Calculated properties

DFT-r2SCAN run on Al3WTi6 [P2_1/m] finished: density of states at the Fermi level with spin-orbit coupling = 0.63 per eV per atom, binding energy per atom relative to free atoms (SOC included) = 4.92 eV per atom
r2SCAN+rVV10 run on C12H8Cl2FeO4S8 [P-1] finished: shear modulus μ = 7.3 GPa, Young's modulus (Y) = 19.0 GPa, ν = 0.31, volumetric mass density = 2.04 g cm⁻³, bulk modulus −V(∂P/∂V) = 15.2 GPa, elastic anisotropy (universal index) = 4.0
DFT-HSE06 run on HgK2Cs2As2 [R-3m] finished: calculated minimum direct band gap = 1.49 eV, calculated SOC-corrected band gap = 1.30 eV, calculated direct gap Eg,dir with spin-orbit coupling included = 1.40 eV
DFT-r2SCAN run on Cu2PdFe [P4mm], under uniaxial strain of +1% in the [100] direction (remark: without LO-TO splitting) finished: maximum zone-center phonon frequency (no LO-TO splitting) = 254 cm^-1
r2SCAN+rVV10 run on AlAuS2 [C2/c] finished: closest Al–S contact distance = 2.25 Å, closest Au–S contact distance = 2.31 Å
r2SCAN+U shifted to the HSE06 gap run on MnSr2TeO6 [I4/m] finished: RI at 589 nm (polarization ⊥ c) = 2.01, refractive index nc at 589 nm = 2.05
PET-OMAD-S (machine-learned potential) run on Zr3Cu4SiGe [P-6] finished: lowest zone-center optical phonon frequency (negative if imaginary) = 106.5 cm^-1
HSE06 + SOC run on benitoite-type BaSi4O9, electrons as charge carriers finished: S (300 K, doping 1e+18 cm⁻³) = -430 uV/K, S (300 K, doping 1e+19 cm⁻³) = -238 uV/K, S (300 K, doping 1e+20 cm⁻³) = -84 uV/K, S (300 K, doping 1e+21 cm⁻³) = -30 uV/K
DFT-r2SCAN run on TiNiSb [F-43m] finished: mean atoms-in-molecules (AIM) charge on Ti = 1.35 e, mean atoms-in-molecules (AIM) charge on Ni = -0.83 e, mean atoms-in-molecules (AIM) charge on Sb = -0.53 e
r2SCAN+rVV10 run on P63/mmc PtSn(10-10) on F-43m GaAs(110) (remark: this method failed a lab check: work of separation) finished: ideal work of separation = 1.52 J/m2
DFT-r2SCAN run on ZrTi2Fe3 [P4/mmm] finished: calculated bandgap energy = 0.00 eV
r2SCAN+D3(BJ) run on Se [C2/c] finished: cell volume per atom = 29.4 Å³ per atom [measured: Se (P21/c): volume 29.25 Å³/atom (150 K, diffraction)]
DFT-HSE06 run on PtAgNaH6 [P312] finished: formation energy per atom = -0.17 eV per atom
DFT-r2SCAN run on ordered Na0.5Li0.5NbO2 [P-3m1], at a temperature of 600 K finished: median heat-carrier speed in the most thermally conductive direction = 3.4 km/s, median lifetime of heat-carrying phonons along the direction of highest thermal conductivity = 2.0 ps
DFT-r2SCAN run on Sr3MgGa [Cmcm] finished: ⟨V_Bader⟩(Sr) = 27.8 Å^3, ⟨V_Bader⟩(Mg) = 47.5 Å^3, ⟨V_Bader⟩(Ga) = 53.1 Å^3
a thermal average over PBEsol's bands (fitted to HSE06's, with spin-orbit coupling) run on Ba2GeSe2S2 [Ama2] finished: conduction-band conductivity mass m*σ based on HSE06 band energies = 0.647 m0, valence-band conductivity effective mass based on HSE06 bands = 1.012 m0
r2SCAN with HSE06 band edges run on PrLiO2 [P2_1/c], Pr_Li center, in the growth environment that most promotes this defect (remark: further charges may be stable) finished: defect formation energy at the valence band maximum (q = +2) = -4.92 eV, defect formation energy at the valence band maximum (q = +1) = -0.90 eV, defect formation energy at the valence band maximum (q = 0) = 3.41 eV, defect formation energy at the valence band maximum (q = -1) = 7.97 eV
DFT-HSE06 run on ordered Ge0.75Sn0.25S0.5Se0.5 [Pmm2] (remark: doubtful: it includes the strain energy of another functional's geometry) finished: formation energy per atom = -0.19 eV per atom
DFT-r2SCAN run on AuPd2La6 [Immm] finished: plasma frequency ωp = 1.71 eV, square root of the mean-square Fermi velocity = 1.89 ×10⁵ m/s, resistivity–mean free path product (ρλ) = 34.7 ×10⁻¹⁶ Ω m², ωp,min = 1.67 eV, maximum plasma frequency = 1.78 eV, ρλ product along the best axis = 31.6 ×10⁻¹⁶ Ω m²
DFT-r2SCAN run on Ag2YbSi2 [I4/mmm] finished: ωp = 4.6 eV, root-mean-square Fermi velocity = 0.61 ×10⁶ m/s, spin-summed density of states at the Fermi energy = 0.39 per eV per atom, λep = 0.15, electron–phonon transport coupling constant λtr = 0.16, phonon energy at which the cumulative transport electron-phonon coupling reaches half its total = 14 meV
DFT-PBEsol run on Sn3GaPt2Ca2 [Cm], neutral V_Ga center, cell size N_atoms = 32 finished: mean density of states in a window of roughly ±0.4 eV centred on EF = 0.351 states/eV per atom
DFT-r2SCAN run on AgPd [Pmmn] finished: imaginary part of the dielectric constant due to interband transitions at 0.5 eV = 37, imaginary part of the dielectric constant due to interband transitions at 0.75 eV = 26, imaginary part of the dielectric constant due to interband transitions at 1 eV = 24, imaginary part of the dielectric constant due to interband transitions at 1.25 eV = 24, imaginary part of the dielectric constant due to interband transitions at 1.5 eV = 22, imaginary part of the dielectric constant due to interband transitions at 2 eV = 17
r2SCAN + SOC run on La3BO3N2 [Pnma] finished: a-axis electrical conductivity per relaxation time σ/τ of the undoped material at 900 K = 0.00051 ×10¹⁸ per Ω m s, undoped electrical conductivity over relaxation time along the b axis at 900 K = 0.00077 ×10¹⁸ per Ω m s, intrinsic σ/τ along c at 900 K = 0.00050 ×10¹⁸ per Ω m s
DFT-r2SCAN run on Ga4Rh3Ni [Fmmm] finished: absorption cross section per unit volume of a small sphere in water from 400 to 700 nm = 18 μm²/μm³, absorption cross section per unit volume of a small sphere in water from 700 to 1350 nm = 7.1 μm²/μm³
r2SCAN+rVV10 run on HfS3 [P2_1/m] finished: square root of the a-axis mean-square displacement of Hf at 298 K = 0.082 Å, rms displacement of Hf along the b axis at 298 K = 0.064 Å, root mean square atomic displacement (Hf, ∥ c, 298 K) = 0.083 Å, square root of the a-axis mean-square displacement of S at 298 K = 0.091 Å, rms displacement of S along the b axis at 298 K = 0.093 Å, root mean square atomic displacement (S, ∥ c, 298 K) = 0.098 Å
r2SCAN+U run on Ag3NpF8 [I4/mmm] finished: magnetic moment at the Np site = 2.49 μ_B, magnetic moment at the F site = -0.03 μ_B
DFT-HSE06 run on CuC10N2H6I4Cl2 [P-1] finished: calculated minimum direct band gap = 2.77 eV, calculated SOC-corrected band gap = 2.69 eV
r2SCAN+SOC run on ZrTiMoIr [F-43m], neutral Ti-on-Ir antisite, 32-atom cell, from the pure elements finished: formation enthalpy = 1.95 eV
DFT-HSE06 run on HfZrO4 [P21], 2 + 2 superlattice (remark: doubtful) finished: directional harmonic mean hole mass ⟨1/mh*⟩⁻¹ = 2.707 m0
DFT-r2SCAN run on OsLi3Cl8 [C222] finished: total magnetic moment per atom = 0.00 Bohr magnetons per atom
DFT-r2SCAN run on In3Zr2Hf [Cmmm] finished: shear modulus μ = 57.0 GPa, Young's modulus (Y) = 144 GPa, ν = 0.27, volumetric mass density = 8.98 g cm⁻³, bulk modulus −V(∂P/∂V) = 103 GPa, elastic anisotropy (universal index) = 0.73
DFT-r2SCAN run on Ir2SrO6 [P-31m], (2-1-14) facet, terminated by SrO (out of SrIr2O2) over 2 O, Ir2O (out of SrIr2O2) and 2 O finished: position of filled surface states above the valence band edge = 0.11 eV, half the trace of the surface stress tensor (tensile positive) = 0.0 N/m